Ti3Sb (space group Pm-3m) was studied in PBEsol, where its lattice constant a equals 4.101 Å, its density equals 6.391 g/cm³, its average nearest-neighbor distance equals 2.900 Å and its minimum atomic pair distance r$_{min}$ equals 2.900 Å.
triclinic AuO$_2$F$_6$ (space group #2) (external pressure of 4 GPa) was studied in r²SCAN+D3(BJ), where its lattice constant a equals 4.743 Å, its unit-cell edge length b equals 4.824 Å, its unit cell dimension c equals 4.842 Å, its density equals 5.513 g/cm³, its average nearest-neighbor distance equals 1.731 Å and its shortest center-to-vertex distance in the O coordination polyhedron equals 1.134 Å. Measurements on AuO2F6 (P-1) find a = 4.933, b = 4.973, c = 5.006 Å (diffraction, on the paper's own axes).
Within PBE0, tetragonal BaCuTeF (space group #129) is found to have a lattice constant a of 4.427 Å and a unit cell dimension c of 9.485 Å. As measured, BaCuTeF (P4/nmm) has a = 4.43, c = 9.371 Å (cell quoted from ICSD entry 245624).
monoclinic BaNd$_2$Ti$_3$O$_{10}$ (space group #11) was studied in r²SCAN+D3 (remark: it relaxed far from the starting structure), where its lattice constant a equals 7.675 Å, its unit-cell edge length b equals 7.602 Å, its unit cell dimension c equals 14.395 Å and its lattice parameter β equals 97.58 °.
hexagonal Y$_2$Ni$_2$Te (space group #187) was studied in r2SCAN, where its lattice constant a equals 4.024 Å and its unit cell dimension c equals 7.924 Å.
Within r2SCAN, a Fe-for-Zn substitution (FeZn) (site 1 of 3) in monoclinic Hg$_2$Zn$_3$Se$_5$ (space group #8) (1 in every 9 substituted) is found to have a lattice constant a of 7.146 Å, a unit-cell edge length b of 4.139 Å, a unit cell dimension c of 17.28 Å, an average nearest-neighbor distance at the 4-coordinate dopant site of 2.479 Å and a relative change in mean atomic volume of 0.083 %.
Within r2SCAN, Ru6In5Sn (space group Cmmm) (+2% biaxial strain in the (001) plane) is found to have a lattice constant a of 4.624 Å, a unit-cell edge length b of 13.88 Å, a unit cell dimension c of 6.288 Å, a density of 10.69 g/cm³, an average nearest-neighbor distance of 2.774 Å and a shortest center-to-vertex distance in the Sn coordination polyhedron of 2.758 Å.
tetragonal HfZrIr$_2$Co$_2$In$_2$ (space group #115) was studied in PBEsol, where its lattice constant a equals 4.484 Å, its unit cell dimension c equals 6.355 Å, its density equals 13.02 g/cm³ and its average nearest-neighbor distance equals 2.744 Å.
monoclinic C$_2$N$_2$O$_6$S$_2$ (space group #15) was studied in r²SCAN+D3(BJ), where its lattice constant a equals 6.762 Å, its unit-cell edge length b equals 7.857 Å, its unit cell dimension c equals 11.62 Å, its density equals 2.295 g/cm³, its average nearest-neighbor distance equals 1.351 Å and its cell angle beta (conventional cell) equals 96.07 °.
tetragonal Ti$_2$Si$_3$C$_5$ (space group #119) was studied in r2SCAN, where its lattice constant a equals 3.157 Å and its unit cell dimension c equals 22.91 Å.
S substituting for N (site 6 of 8) in ZrTa4Nb3N8 (space group P3m1) (12.5% S) was studied in r2SCAN, where its lattice constant a equals 3.007 Å, its unit cell dimension c equals 23.25 Å, its average nearest-neighbor distance at the 6-coordinate dopant site equals 2.568 Å and its relative change in mean atomic volume equals 5.657 %.
Within HSE06+D3, orthorhombic C$_6$H$_{10}$N$_2$O$_4$ (space group #72) (external pressure of 2 GPa) is found to have a lattice constant a of 8.193 Å, a unit-cell edge length b of 12.10 Å, a unit cell dimension c of 6.642 Å, a density of 1.756 g/cm³, an average nearest-neighbor distance of 1.123 Å and a shortest center-to-vertex distance in the O coordination polyhedron of 1.256 Å. In experiments on C6H10N2O4 (Ibam), a = 8.251, b = 12.409, c = 7.026 Å (single crystal, 293 K, single-crystal X-ray diffraction, on the paper's own axes).
Within PBEsol, cubic FeZn$_6$ (space group #225) ((111)-plane biaxial strain: +1%) is found to have a lattice constant a of 7.363 Å, a density of 7.459 g/cm³, an average nearest-neighbor distance of 2.590 Å, a shortest center-to-vertex distance in the Zn coordination polyhedron of 2.590 Å, a d$_{max}$ from Zn to its first coordination shell of 2.616 Å and a strain component in the direction normal to (111) of -0.553 %.
Within HSE06, tetragonal MgCd$_2$HgTe$_4$ (space group #111) is found to have a lattice constant a of 6.533 Å, a unit cell dimension c of 6.548 Å, a density of 5.705 g/cm³, an average nearest-neighbor distance of 2.816 Å, a shortest center-to-vertex distance in the Mg coordination polyhedron of 2.801 Å and a d$_{max}$ from Mg to its first coordination shell of 2.801 Å.
tetragonal In$_4$GeS$_3$ (space group #139) (external pressure of 0.5 GPa) was studied in r2SCAN, where its lattice constant a equals 5.609 Å, its unit cell dimension c equals 11.18 Å, its density equals 5.934 g/cm³, its average nearest-neighbor distance equals 2.785 Å, its shortest center-to-vertex distance in the S coordination polyhedron equals 2.794 Å and its d$_{max}$ from S to its first coordination shell equals 2.821 Å.
orthorhombic Cd$_2$SnO$_4$ was studied in r2SCAN, where its lattice constant a equals 5.587 Å, its unit-cell edge length b equals 9.934 Å, its unit cell dimension c equals 3.200 Å, its density equals 7.621 g/cm³ and its average nearest-neighbor distance equals 2.129 Å. Experiment gives it a = 5.546, b = 9.888, c = 3.193 Å (diffraction, on the paper's own axes).
Within r2SCAN, stannite-type Cu$_2$HgSiTe$_4$ ((110)-plane biaxial strain: +2%) is found to have a lattice constant a of 6.171 Å, a unit cell dimension c of 12.08 Å, a density of 6.259 g/cm³, an average nearest-neighbor distance of 2.612 Å, a shortest center-to-vertex distance in the Hg coordination polyhedron of 2.857 Å and a d$_{max}$ from Hg to its first coordination shell of 2.887 Å. When unstrained Cu2HgSiTe4 (stannite, I-42m) is measured, the density is 6.551 g/cm³ (300 K, X-ray). When unstrained Cu2HgSiTe4 (tetragonal, I-42m) is measured, a = 6.095 Å.
monoclinic PbSn$_2$ZnS$_4$ (space group #8) was studied in r2SCAN, where its lattice constant a equals 15.50 Å, its unit-cell edge length b equals 3.971 Å, its unit cell dimension c equals 6.900 Å, its density equals 5.160 g/cm³, its average nearest-neighbor distance equals 2.483 Å and its cell angle beta (conventional cell) equals 104.7 °.
tetragonal Ba$_2$CaMg$_3$ (space group #123) was studied in r2SCAN, where its lattice constant a equals 4.248 Å and its unit cell dimension c equals 12.69 Å.
Within r2SCAN, a Pb-for-Ga substitution (PbGa) in hexagonal SrAg$_3$Ga$_2$ (space group #191) (1 in every 12 substituted) is found to have a lattice constant a of 5.815 Å, a unit cell dimension c of 4.362 Å, an average nearest-neighbor distance at the 6-coordinate dopant site of 2.896 Å and a relative change in mean atomic volume of 2.063 %.
Within BLYP, cubic HfRh$_3$ (space group #221) is found to have a lattice constant a of 4.007 Å. In experiments on it, a = 3.916 Å (Cu3Au type).
Within r2SCAN, NbW4Mo (space group C2/m) (at 6 GPa) is found to have a lattice constant a of 9.484 Å, a unit-cell edge length b of 4.478 Å, a unit cell dimension c of 5.467 Å, a density of 16.17 g/cm³, an average nearest-neighbor distance of 2.729 Å and a shortest center-to-vertex distance in the Nb coordination polyhedron of 2.733 Å.
Within BLYP, zircon DyVO$_4$ is found to have a lattice constant a of 7.256 Å and a unit cell dimension c of 6.374 Å. Measurements on it find a = 7.135, c = 6.288 Å (diffraction).
Within r2SCAN, orthorhombic YLuSi$_2$ (space group #38) is found to have a lattice constant a of 3.793 Å, a unit-cell edge length b of 4.215 Å, a unit cell dimension c of 10.40 Å, a density of 6.390 g/cm³ and an average nearest-neighbor distance of 2.697 Å.
Within r2SCAN, Zn substituting for Cu in CaY2Cu (space group P4/mmm) (1 in 8) is found to have a lattice constant a of 3.552 Å, a unit cell dimension c of 9.298 Å, an average nearest-neighbor distance at the 8-coordinate dopant site of 3.034 Å and a relative change in mean atomic volume of 0.461 %.
Within r2SCAN, a Pd-for-Pt substitution (PdPt) (8-fold site) in hexagonal LaPt$_4$Ga$_6$ (space group #187) (1 in every 12 substituted) is found to have a lattice constant a of 7.373 Å, a unit cell dimension c of 4.046 Å, an average nearest-neighbor distance at the 8-coordinate dopant site of 2.676 Å and a relative change in mean atomic volume of -0.004 %.
Within r²SCAN0, calcite-type VBO3 (space group R-3c) is found to have a lattice constant a of 4.600 Å and a unit cell dimension c of 14.476 Å. Measurements on it find a = 4.573, c = 14.32 Å (diffraction).
Within r²SCAN+rVV10, orthorhombic Al$_2$W$_3$O$_{12}$ is found to have a lattice constant a of 12.472 Å, a unit-cell edge length b of 9.040 Å and a unit cell dimension c of 9.106 Å.
dolomite CaMg(CO$_3$)$_2$ (space group #148) was studied in revPBE, where its lattice constant a equals 4.895 Å and its unit cell dimension c equals 16.525 Å. When it is measured, a = 4.81, c = 16.01 Å (dolomite).
Within r2SCAN, tetragonal Ba$_4$SbTe$_2$I (space group #139) is found to have a lattice constant a of 7.075 Å, a unit cell dimension c of 14.30 Å, a density of 4.886 g/cm³ and an average nearest-neighbor distance of 3.476 Å.
monoclinic Bi$_2$WO$_6$ (space group #12) (-3% [010] uniaxial strain) was studied in r2SCAN, where its lattice constant a equals 16.44 Å, its unit-cell edge length b equals 3.704 Å, its unit cell dimension c equals 8.353 Å, its density equals 9.325 g/cm³, its average nearest-neighbor distance equals 2.044 Å and its shortest center-to-vertex distance in the W coordination polyhedron equals 1.775 Å. In the lab, unstrained Bi2WO6 (Pca21) shows a density of 9.5 g/cm³.
V4SbSe8 (space group F-43m) was studied in r2SCAN, where its lattice constant a equals 10.60 Å, its density equals 5.341 g/cm³, its average nearest-neighbor distance equals 2.542 Å and its minimum atomic pair distance r$_{min}$ equals 2.480 Å.